crystal & space group & case & expt. & theory & remark & result \\
\hline
CaCuAs$_{2}$ & Pnma, orthorhombic & - & - & r²SCAN & - & nearest neighbours (Cu–As) 2.43 Å; nearest neighbours (As–As) 2.51 Å; nearest neighbours (Ca–As) 3.03 Å \\
Ag$_{3}$SiP$_{7}$ & P2$_{1}$/m, monoclinic & - & - & r2SCAN with spin–orbit coupling & The undoped crystal's own electrons and holes change the coefficient by 10 μV/K or more up to 10¹⁸ per cm³ at 600 K and up to 10¹⁹ at 900 K, and the second set's often at heavier doping and lower temperature too. Those values hang on the gap, and on giving electrons and holes the same relaxation time. r2SCAN usually makes a gap too narrow. HSE06 gives these bands a gap of 0.96 eV & undoped carriers of each sign (300 K) 2.4e+14 per cm³; undoped carriers of each sign (600 K) 2.4e+17 per cm³; undoped carriers of each sign (900 K) 3.4e+18 per cm³ \\
BaSr$_{3}$Bi$_{2}$O & I4mm, tetragonal & - & - & r2SCAN+rVV10 & - & rms displacement at 298 K (Ba, c) 0.113 Å; rms displacement at 298 K (Ba, perpendicular to c) 0.111 Å; rms displacement at 298 K (Sr, c) 0.109 Å; rms displacement at 298 K (Sr, perpendicular to c) 0.102 Å; rms displacement at 298 K (Bi, c) 0.099 Å; rms displacement at 298 K (Bi, perpendicular to c) 0.101 Å \\
PbZrGeO$_{5}$ & C2/c, monoclinic & - & - & r2SCAN shifted to the HSE06 gap & - & refractive index at long wavelengths 2.04; electronic permittivity 4.17; refractive index at 589 nm 2.09; birefringence at long wavelengths 0.043; birefringence at 589 nm 0.044; Abbe number 29 \\
NaInO$_{2}$ & R$\bar{3}$m, rhombohedral & negative charge carriers (e⁻) & - & HSE06 with spin–orbit coupling & - & highest power factor over relaxation time (300 K) 2.3 ×10¹⁰ W/(m K² s); highest power factor over relaxation time (600 K) 6.4 ×10¹⁰ W/(m K² s); highest power factor over relaxation time (900 K) 12 ×10¹⁰ W/(m K² s) \\
amorphous Si–Ti–Ca–O (26 at.% Si, 4.8 at.% Ti, 3.8 at.% Ca and 65.4 at.% O) & - & - & - & r2SCAN+rVV10 & a learned potential made the glass & density 2.499 g/cm³; Young's modulus 62.664 GPa; mean coordination of the cations 4.322; mean bond length 1.780 Å; formation energy -3.047 eV/atom \\
RhPt3Zn4 & P4/mmm & - & - & r²SCAN & - & plasma frequency 5.63 eV; rms Fermi velocity 9.34 ×10⁵ m/s; resistivity times mean free path 16.2 ×10⁻¹⁶ Ω m²; lowest plasma frequency 5.33 eV; highest plasma frequency 5.77 eV; resistivity times mean free path along best axis 14.8 ×10⁻¹⁶ Ω m² \\
Cs$_{4}$Mn$_{3}$Cl$_{10}$ & I4/mmm, tetragonal & - & - & r2SCAN+U+rVV10 & - & vibrational free energy (50 K) 22 meV/atom; vibrational free energy (100 K) 16 meV/atom; vibrational free energy (200 K) -10 meV/atom; vibrational free energy (298 K) -47 meV/atom; vibrational free energy (600 K) -206 meV/atom; vibrational free energy (1000 K) -476 meV/atom \\
Ba$_{3}$NiAu & C2/m, monoclinic & - & - & r2SCAN+rVV10 & - & hydrostatic bulk modulus 14.1 GPa \\
BaPd$_{2}$P$_{4}$(100) & I4/mmm, tetragonal & 13.6 Å slab & - & rVV10 & - & surface energy 0.67 J/m² \\
Zn$_{7}$P$_{10}$ & Fdd2, orthorhombic & p-type transport & - & r2SCAN with spin–orbit coupling & - & highest power factor over relaxation time (300 K) 8.7 ×10¹⁰ W/(m K² s); highest power factor over relaxation time (600 K) 18 ×10¹⁰ W/(m K² s); highest power factor over relaxation time (900 K) 24 ×10¹⁰ W/(m K² s) \\
MgCr$_{2}$Pd$_{5}$Pt$_{4}$ & P4/mmm, tetragonal & - & - & r²SCAN & - & bulk modulus 182 GPa \\
ZrIr$_{2}$Si$_{2}$(112) & I4/mmm, tetragonal & - & - & the study of adsorption in HSE06 (starting from r2SCAN's structures) & - & adsorption energy of H by HSE06 -0.756 eV \\
NaBe4As3 & P4/mmm & - & - & mBJ & - & hole mass (harmonic mean over directions) 0.354 m_e \\
Al2TiO5 & Cmc21 & (010) surface, ending in O (out of AlO2) over Ti, O, O, Al, AlO (out of AlO2) and 2 O & - & r²SCAN & - & outer atoms move out from slab middle (O) -0.03 Å \\
SrCo2(AsO4)2 & P-1 & - & - & r2SCAN+U & - & energy above hull 0.0 meV/atom; density 4.81 g/cm³ \\
TlNiP3O9 & R3 & - & - & r2SCAN+U shifted to the HSE06 gap & - & refractive index at 589 nm (across c) 1.65; refractive index at 589 nm (along c) 1.64 \\
SrCrF$_{4}$ & I4/mcm, tetragonal & - & - & r2SCAN+U & - & mean electron mass 1.90 electron masses \\
LaRuSn$_{3}$ & I4mm, tetragonal & - & - & r²SCAN & - & mean interband ε2 from 800 to 2500 nm 28 \\
TiS & P$\bar{6}$m2, hexagonal & - & TiS (hexagonal, P63/mmc): formation enthalpy = -269 kJ/mol (298 K) & r²SCAN & - & energy of formation -1.65 eV per atom \\
Zr$_{2}$TiCo$_{3}$NiSn$_{3}$ & P3m1, trigonal & double counting: fixed, bands: r2scan, kelvin: 600 & - & r2SCAN+DMFT at 600 K with a fixed double counting, paramagnetic & - & paramagnet's gap by DMFT 0.0 eV; paramagnet's largest lasting local moment along one axis by DMFT 0.71 μB; largest instantaneous local moment along one axis by DMFT 1.56 μB \\
cerussite (PbCO$_{3}$) & Pnma, orthorhombic & - & band gap = 4.4 eV & HSE06 & - & computed band gap 4.90 eV \\
NbVO$_{4}$ & Cmm2, orthorhombic & - & - & HSE06 & - & computed band gap 1.90 eV \\
Tl4PbTe3 & I4/mcm & - & volume = 31.96 Å³/atom (diffraction) & r2SCANh & - & volume 33.4 Å³ per atom \\